r²SCAN run on MnCu6Zn5 [Immm] finished: calculated band gap = 0.00 eV
PBEsol run on TiVB4 [P6/mmm] finished: calculated band gap = 0.00 eV
HSE06 run on RbU2O5F [P4/mmm] finished: calculated band gap = 3.78 eV
TASK run on BaSrAl2Ga2O8 [P-3], +1% biaxial strain in the (0001) plane, other dimensions held finished: calculated band gap = 5.79 eV
r2SCAN+U run on Tl2WF7 [Cc] finished: calculated band gap = 2.04 eV
HSE06 run on BiMnIn2S6 [P2_1/m] finished: calculated band gap = 1.26 eV
r2SCANh run on Rb2YScSe2S2 [P2/m] finished: calculated band gap = 2.73 eV
HSE06 run on Zr2Pt2InSb [I-42d] finished: calculated band gap = 1.27 eV
HSE06+D3 run on delafossite LaCuO2 [R-3m] finished: calculated band gap = 3.92 eV
DD-r2SCANH with spin-orbit coupling run on CuGa2AsTe2 [I-4m2] finished: calculated band gap = 0.67 eV
HSE06 run on KBaBiWO6 [F-43m] finished: calculated band gap = 2.98 eV
HSE06 run on C40H24N6O8Zn2 [P-1] finished: calculated band gap = 3.58 eV
r²SCAN run on Pd3Pt4Sn [Pmma] finished: calculated band gap = 0.00 eV
GW (G₀W₀@r2SCAN) run on NbV2O6 [P1] finished: calculated band gap = 1.29 eV
r²SCAN run on Ag2AuSb [I4/mmm] finished: calculated band gap = 0.00 eV
r²SCAN run on PtAuSn4 [P4/mmm], (101) surface, 7.6 Å film finished: calculated band gap = 0.00 eV
QSGW run on Cs3Bi2Br9 [P-3m1], on the r2SCAN+rVV10 structure finished: calculated band gap = 4.72 eV; vs experiment: optical gap = 2.66 eV (powder, diffuse reflectance)
evGW0@r2SCAN run on CSe2 [P42/mnm] finished: calculated band gap = 4.61 eV
WC run on FeB [P-6m2], -0.75% uniaxial strain along [1-100] finished: calculated band gap = 0.00 eV; vs experiment: unstrained FeB (Pnma): band gap = 0 eV (a metal, no gap)
HSE06 run on Ba3Pt2O9 [R-3c] finished: calculated band gap = 0.00 eV
HSE06 run on DyAgCu4 [F-43m], on the lattice of UAgCu4 finished: calculated band gap = 0.00 eV
HSE06 run on K6TiF12 [R-3] finished: calculated band gap = 0.00 eV
AM05 run on Rb2AgRhF6 [Fm-3m] finished: calculated band gap = 1.17 eV
HSE06 run on CaYMn2O6 [Pmc2_1] finished: calculated band gap = 0.00 eV